SnS2 (Fd-3m) (+3.6% [001]/[110] shear strain) was studied in PBEsol (remark: doubtful), where its static dielectric constant equals 13.7. Experiment gives unstrained SnS2 (P-3m1) a static permittivity of 6.2 (along c).
V2O3F (Imma) was studied in r2SCAN+U and HSE06, where its static dielectric constant equals 15.7.
LaAsO3 (R3m) was studied in PBEsol, where its static dielectric constant equals 8.4.
Within r2SCAN, AgAsF6 (P-31c) is found to have a static dielectric constant of 4.8.
Within r2SCAN, Li3TaO4 (C2/m) is found to have a static dielectric constant of 35.5.
Within r2SCAN, K3B3O4(OH)4·2H2O (Cmc21) is found to have a static dielectric constant of 6.3.
Ba2La2ZnW2O12 (R-3) was studied in r2SCAN, where its static dielectric constant equals 26.6. In the lab, Ba2La2ZnW2O12 (R-3) shows a static permittivity of 21.6 (polycrystal, 98% dense, Hakki-Coleman microwave resonator).
Within r2SCAN and r2SCAN+rVV10, InAlP2Se8 (P222) is found to have a static dielectric constant of 6.7.
ZnAl2VO6 (C2/c) was studied in r2SCAN+U and HSE06, where its static dielectric constant equals 18.1.
Within r2SCAN+U+rVV10 and HSE06, TlFeBr3 (Pnma) is found to have a static dielectric constant of 12.5.
Ba2BiSbO6 (C2/m) was studied in PBEsol, where its static dielectric constant equals 30.1.
Cs3IO5 (Cmcm) was studied in r2SCAN, where its static dielectric constant equals 8.5.
SrLu2O4 (Pnma) was studied in r2SCAN, where its static dielectric constant equals 17.1.
Within r2SCAN, RbCu3S2 (C2/m) is found to have a static dielectric constant of 13.0.
VCl3 (P-1) was studied in r2SCAN+U+rVV10 and HSE06, where its static dielectric constant equals 5.6.
Within r2SCAN+D3(BJ), NaLi2BrI2 (I4/mmm) (at 1 GPa) is found to have a static dielectric constant of 12.2.
Gd3BiO7 (Cmcm) was studied in r2SCAN and HSE06, where its static dielectric constant equals 22.6.
Within r2SCAN, SrAl2SiO3N2 (P2_12_12_1) is found to have a static dielectric constant of 10.6.
TlTiO(PO4) (Pna2_1) was studied in HSEsol, where its static dielectric constant equals 22.9.
Within r2SCAN+D3(BJ)-ATM, AlPOTeSe2 (P1) is found to have a static dielectric constant of 8.1.
Within r2SCAN and r2SCAN+rVV10, InSe (Pnnm) is found to have a static dielectric constant of 18.4. In the lab, InSe (phase not stated) shows a static permittivity of 10.6.
Within PBEsol, Ba3Ca3Se5S (Cm) is found to have a static dielectric constant of 13.3.
Within r2SCAN and r2SCAN+rVV10, PbFCl-type CaHBr is found to have a static dielectric constant of 8.0.
SrCa3S4 (P4/mmm) (+1.5% uniaxial strain along [110], other dimensions held) was studied in r2SCAN+D3(BJ), where its static dielectric constant equals 11.4.
NbSbO4 (Pna21) was studied in r2SCAN0, where its static dielectric constant equals 57.4.
Within r2SCAN+U, NiP2O7 (P2_1) is found to have a static dielectric constant of 10.4.
Within r2SCAN and HSE06, Gd2Ti4O11 (C2/c) is found to have a static dielectric constant of 25.2.
Ba2LaCu2TaO8 (P4/mmm) was studied in r2SCAN and HSE06, where its static dielectric constant equals 37.5.
Within r2SCAN, BaCaAg2Te2F2 (P4mm) (at the lattice parameters of BaSrAg2Te2F2) is found to have a static dielectric constant of 20.2.
Na2MgSiO4 (Pc) was studied in HSE06, where its static dielectric constant equals 5.4.
SrZn2O3 (Cmc21) was studied in r2SCANh, where its static dielectric constant equals 9.3.
LaHfNbO6 (P-31c) (biaxial ε_∥ = -1%, (0001) plane) was studied in r2SCAN, where its static dielectric constant equals 27.8.